Calculated properties

Calculations on IrRbSe2 in R3m with DFT-PBEsol yield an elastic stiffness c13 of 35.51 GPa, an elastic stiffness c33 of 79.47 GPa, an elastic stiffness c44 of 27.30 GPa, a Poisson's ratio (Voigt–Reuss–Hill average) of 0.275, a polycrystalline longitudinal sound velocity of 3.740 km s⁻¹ and a polycrystalline transverse sound velocity of 2.084 km s⁻¹.

With DFT-PBEsol, we obtain for NaBSiS4 in I-4 an elastic stiffness c13 of 33.01 GPa, an elastic stiffness c33 of 53.31 GPa, an elastic stiffness c44 of 20.25 GPa, a Poisson's ratio (Voigt–Reuss–Hill average) of 0.320, a polycrystalline longitudinal sound velocity of 5.461 km s⁻¹ and a polycrystalline transverse sound velocity of 2.807 km s⁻¹.

With DFT-PBEsol, we obtain for MgSnH6 in R-3 an elastic stiffness c13 of 14.26 GPa, an elastic stiffness c33 of 64.40 GPa, an elastic stiffness c44 of 32.16 GPa, a polycrystalline longitudinal sound velocity of 4.298 km s⁻¹, a polycrystalline transverse sound velocity of 2.838 km s⁻¹ and a θD^el of 425.7 K.

With DFT-PBEsol, we obtain for Hf2N2S in I4/mmm an elastic stiffness c13 of 103.5 GPa, an elastic stiffness c33 of 246.6 GPa, an elastic stiffness c44 of 8.51 GPa and a Poisson's ratio (Voigt–Reuss–Hill average) of 0.394.

With DFT-PBEsol, we obtain for Hf2Al in I4/mmm an elastic stiffness c13 of 112.6 GPa, an elastic stiffness c33 of 129.4 GPa, an elastic stiffness c44 of 115.4 GPa, a Poisson's ratio (Voigt–Reuss–Hill average) of 0.327, a polycrystalline longitudinal sound velocity of 4.068 km s⁻¹ and a polycrystalline transverse sound velocity of 2.062 km s⁻¹.

Calculations on Mg2BaAs2O8 in R-3 with DFT-PBEsol yield an elastic stiffness c13 of 33.57 GPa, an elastic stiffness c33 of 52.55 GPa, an elastic stiffness c44 of 42.19 GPa, a Poisson's ratio (Voigt–Reuss–Hill average) of 0.213, a polycrystalline longitudinal sound velocity of 5.112 km s⁻¹ and a polycrystalline transverse sound velocity of 3.088 km s⁻¹.

With optB88-vdW, we obtain for LiSrSb in P-6m2 an elastic stiffness c13 of 7.60 GPa, an elastic stiffness c33 of 73.53 GPa, an elastic stiffness c44 of 14.81 GPa, a Poisson's ratio (Voigt–Reuss–Hill average) of 0.215, a polycrystalline longitudinal sound velocity of 3.943 km s⁻¹ and a polycrystalline transverse sound velocity of 2.377 km s⁻¹.

Calculations on InAu2Cu in P4/mmm with DFT-PBEsol yield an elastic stiffness c13 of 135.8 GPa, an elastic stiffness c33 of 158.8 GPa, an elastic stiffness c44 of 49.03 GPa, a Poisson's ratio (Voigt–Reuss–Hill average) of 0.413, a polycrystalline longitudinal sound velocity of 3.459 km s⁻¹ and a polycrystalline transverse sound velocity of 1.335 km s⁻¹.

Calculations on RhSrO6I in P312 with BLYP yield an elastic stiffness c13 of 43.57 GPa, an elastic stiffness c33 of 90.70 GPa, an elastic stiffness c44 of 35.21 GPa, a Poisson's ratio (Voigt–Reuss–Hill average) of 0.283, a polycrystalline longitudinal sound velocity of 5.164 km s⁻¹ and a polycrystalline transverse sound velocity of 2.839 km s⁻¹.

With DFT-PBEsol, we obtain for NaBeAs in P4/nmm an elastic stiffness c13 of 22.72 GPa, an elastic stiffness c33 of 69.75 GPa, an elastic stiffness c44 of 30.53 GPa, a Poisson's ratio (Voigt–Reuss–Hill average) of 0.225, a polycrystalline longitudinal sound velocity of 5.120 km s⁻¹ and a polycrystalline transverse sound velocity of 3.051 km s⁻¹.

Calculations on Sn2HfC3 in P3m1 with DFT-PBEsol yield an elastic stiffness c13 of 77.31 GPa, an elastic stiffness c33 of 263.1 GPa, an elastic stiffness c44 of 45.61 GPa, a Poisson's ratio (Voigt–Reuss–Hill average) of 0.303, a polycrystalline longitudinal sound velocity of 5.379 km s⁻¹ and a polycrystalline transverse sound velocity of 2.860 km s⁻¹.

Calculations on ZrInN2 in P4/mmm (lattice parameters set to YZrN2 values) with DFT-r2SCAN yield an elastic stiffness c13 of 118.4 GPa, an elastic stiffness c33 of 283.2 GPa, an elastic stiffness c44 of 49.88 GPa, a Poisson's ratio (Voigt–Reuss–Hill average) of 0.309, a polycrystalline longitudinal sound velocity of 5.969 km s⁻¹ and a polycrystalline transverse sound velocity of 3.140 km s⁻¹.

Calculations on MnNi4Ge6 in I-42m with DFT-r2SCAN yield an elastic stiffness c13 of 74.19 GPa, an elastic stiffness c33 of 211.4 GPa, an elastic stiffness c44 of 40.68 GPa, a largest single-site spin moment (m_max) of 4.246 μB, a Poisson's ratio (Voigt–Reuss–Hill average) of 0.358 and a polycrystalline longitudinal sound velocity of 4.810 km s⁻¹.

Calculations on manganese disilicide (MnSi2) in P4/mmm with DFT-PBEsol yield an elastic stiffness c13 of 110.8 GPa, an elastic stiffness c33 of 373.8 GPa, an elastic stiffness c44 of 110.7 GPa, a Poisson's ratio (Voigt–Reuss–Hill average) of 0.258, a polycrystalline longitudinal sound velocity of 8.123 km s⁻¹ and a polycrystalline transverse sound velocity of 4.641 km s⁻¹.

With DFT-PBEsol, we obtain for Pd2LaMg in R-3m an elastic stiffness c13 of 58.23 GPa, an elastic stiffness c33 of 101.4 GPa, an elastic stiffness c44 of 30.66 GPa, a free-carrier plasma energy averaged over all directions of 4.370 eV, a free-carrier plasma energy in the ab plane of 4.870 eV and a directionally averaged resistivity–mean free path product of 15.74 10⁻¹⁶ Ω m².

Calculations on Na2MgSiSe4 in I-42m with DFT-PBEsol yield an elastic stiffness c13 of 24.36 GPa, an elastic stiffness c33 of 55.26 GPa, an elastic stiffness c44 of 0.66 GPa and a Poisson's ratio (Voigt–Reuss–Hill average) of 0.433.

Calculations on SrGeP2 in I-42d with DFT-PBEsol yield an elastic stiffness c13 of 32.32 GPa, an elastic stiffness c33 of 48.21 GPa, an elastic stiffness c44 of 15.95 GPa, a Poisson's ratio (Voigt–Reuss–Hill average) of 0.364, a polycrystalline longitudinal sound velocity of 4.303 km s⁻¹ and a polycrystalline transverse sound velocity of 1.988 km s⁻¹.

With DFT-r2SCAN, we obtain for YbAu2 in P6/mmm an elastic stiffness c13 of 40.45 GPa, an elastic stiffness c33 of 73.94 GPa, an elastic stiffness c44 of 20.58 GPa and a Poisson's ratio (Voigt–Reuss–Hill average) of 0.411.

With DFT-PBEsol, we obtain for Al5AsSb4 in R3m an elastic stiffness c13 of 30.96 GPa, an elastic stiffness c33 of 108.9 GPa, an elastic stiffness c44 of 26.70 GPa, a Poisson's ratio (Voigt–Reuss–Hill average) of 0.273, a Vickers hardness (empirical model) of 4.549 GPa and a polycrystalline longitudinal sound velocity of 4.833 km s⁻¹.

With DFT-HSE06, we obtain for GaB2P3 in P3m1 an elastic stiffness c13 of 49.26 GPa, an elastic stiffness c33 of 340.8 GPa, an elastic stiffness c44 of 94.68 GPa, a Poisson's ratio (Voigt–Reuss–Hill average) of 0.178, a Vickers hardness (empirical model) of 16.16 GPa and a polycrystalline longitudinal sound velocity of 8.745 km s⁻¹.

Calculations on NaIBr2 in P63/mmc with DFT-HSE06 yield an elastic stiffness c13 of 10.92 GPa, an elastic stiffness c33 of 49.63 GPa, an elastic stiffness c44 of 0.47 GPa and a Poisson's ratio (Voigt–Reuss–Hill average) of 0.403.

With HISS, we obtain for RuPdNi2 in P4/mmm (remark: doubtful: a missing or small moment may come from starting with too little spin, or none) an elastic stiffness c13 of 209.5 GPa, an elastic stiffness c33 of 278.7 GPa and an elastic stiffness c44 of 153.9 GPa.

With DFT-PBEsol, we obtain for Ni3Co in I4/mmm an elastic stiffness c13 of 183.9 GPa, an elastic stiffness c33 of 329.4 GPa, an elastic stiffness c44 of 159.2 GPa, a largest single-site spin moment (m_max) of 1.728 μB, a Poisson's ratio (Voigt–Reuss–Hill average) of 0.286 and a polycrystalline longitudinal sound velocity of 6.422 km s⁻¹. Experiment gives Ni3Co (alloy, Fm-3m) an ordered moment of 1.9 μB (for Co, neutron diffuse scattering).

With DFT-PBEsol, we obtain for GaNiMgSr in R3m an elastic stiffness c13 of 26.31 GPa, an elastic stiffness c33 of 41.39 GPa, an elastic stiffness c44 of 20.23 GPa, a Poisson's ratio (Voigt–Reuss–Hill average) of 0.275, a polycrystalline longitudinal sound velocity of 4.088 km s⁻¹ and a polycrystalline transverse sound velocity of 2.278 km s⁻¹.

With DFT-PBEsol, we obtain for CsKS in P4/nmm an elastic stiffness c13 of 14.67 GPa, an elastic stiffness c33 of 32.72 GPa, an elastic stiffness c44 of 6.21 GPa, a Poisson's ratio (Voigt–Reuss–Hill average) of 0.314, a polycrystalline longitudinal sound velocity of 2.953 km s⁻¹ and a polycrystalline transverse sound velocity of 1.536 km s⁻¹.

Calculations on LaKTe4 in P4/nbm with DFT-r2SCAN yield an elastic stiffness c13 of 10.96 GPa, an elastic stiffness c33 of 32.11 GPa, an elastic stiffness c44 of 11.16 GPa, a Poisson's ratio (Voigt–Reuss–Hill average) of 0.245, a polycrystalline longitudinal sound velocity of 2.990 km s⁻¹ and a polycrystalline transverse sound velocity of 1.739 km s⁻¹.

Calculations on Sc2SbS in R-3m (lattice parameters set to Sc2BiS values) with DFT-HSE06 yield an elastic stiffness c13 of 51.55 GPa, an elastic stiffness c33 of 138.9 GPa, an elastic stiffness c44 of 62.11 GPa, a Poisson's ratio (Voigt–Reuss–Hill average) of 0.224, a polycrystalline longitudinal sound velocity of 5.535 km s⁻¹ and a polycrystalline transverse sound velocity of 3.299 km s⁻¹.